DFT-r2SCAN predicts that BaZn2V2O8 (P-3) has a volume of 16.7 Å³ per atom. DFT-r2SCAN gives Rb3LaI6 (R3, #146) a volume of 54.2 Å³ per atom. r2SCAN+U+rVV10 gives CsCr2Cl4F3 (I41/amd, #141) a volume of 20.4 Å³ per atom. MEAM (force field) gives 15R-SiC a volume of 10.4 Å³ per atom. In the lab, SiC (P3m1) shows a volume of 10.33 Å³/atom (diffraction). DFT-r2SCAN gives Sr2Mn2BiAs3 (Imm2, #44) a volume of 25.0 Å³ per atom. DFT-r2SCAN predicts that PrRhC2 (Amm2) has a volume of 14.7 Å³ per atom. DFT-r2SCAN predicts that UTiB4 (P6/mmm) has a volume of 9.8 Å³ per atom. DFT-r2SCAN gives NbNiGa (F-43m, #216) a volume of 15.5 Å³ per atom. r2SCAN+rVV10 gives MnWCl7 (P42/mmc, #131) a volume of 27.6 Å³ per atom. DFT-r2SCAN gives PdAu2Bi3 (P6322, #182) a volume of 24.6 Å³ per atom. DFT (LDA) gives layered LiRhO2 a volume of 9.0 Å³ per atom. PBE+D3(BJ) gives CdCl2-type CdBr2 (R-3m, #166) (+4.5% uniaxial strain along [11-20]) a volume of 29.5 Å³ per atom. DFT-PBEsol gives SrPb3 (Pm-3m, #221) a volume of 30.3 Å³ per atom. Experiment gives SrPb3 (P4/mmm) a volume of 30.84 Å³/atom (diffraction). DFT-PBE predicts that Pb2Si3CGe4 (Cm, #8) has a volume of 21.8 Å³ per atom. DFT-HSE06 gives CsBaBiPoO6 (F-43m, #216) a volume of 16.5 Å³ per atom. DFT-PBE gives hexagonal close-packed Lu a volume of 29.2 Å³ per atom. As measured, Lu (P63/mmc) has a volume of 29.69 Å³/atom (diffraction). GFN1-xTB (tight binding) predicts that zinc-blende Sn0.5Ge0.5 (+0.8% biaxial strain in the (001) plane) has a volume of 28.4 Å³ per atom. rev-vdW-DF2 gives GaNbSe2Te2 (P-6m2, #187) a volume of 23.9 Å³ per atom. DFT-r2SCAN gives Ta2MoS6 (Cm, #8) a volume of 19.9 Å³ per atom. optB86b-vdW gives Li(NH3)Cl (P21) a volume of 11.8 Å³ per atom. DFT-PBE gives cubic KTaO3 (-1% biaxial strain in the (001) plane) a volume of 12.6 Å³ per atom. As measured, unstrained KTaO3 (Pm-3m) has a volume of 12.69 Å³/atom (298 K, diffraction). DFT-PBEsol predicts that In2Al2P3As (P3m1, #156) has a volume of 23.5 Å³ per atom. DFT-PBE gives NaBF4 (P3121, #152) a volume of 13.0 Å³ per atom. In the lab, NaBF4 (Cmcm) shows a volume of 12.11 Å³/atom (diffraction). DFT (LDA) gives ordered AlP0.5Sb0.5 (P-4m2, #115) a volume of 24.1 Å³ per atom.